Simulation summary

[r²SCAN] monoclinic MnRhIr3 (Cm): logarithmic volume derivative of the magnetic moment = 1.07, bulk modulus −V(∂P/∂V) = 278 GPa
[r2SCAN+rVV10] C12H24HgI2O6 (C2/m): cell volume per atom = 10.1 Å3/atom; vs experimental value: volume = 10.70 Å³/atom (293 K, diffraction)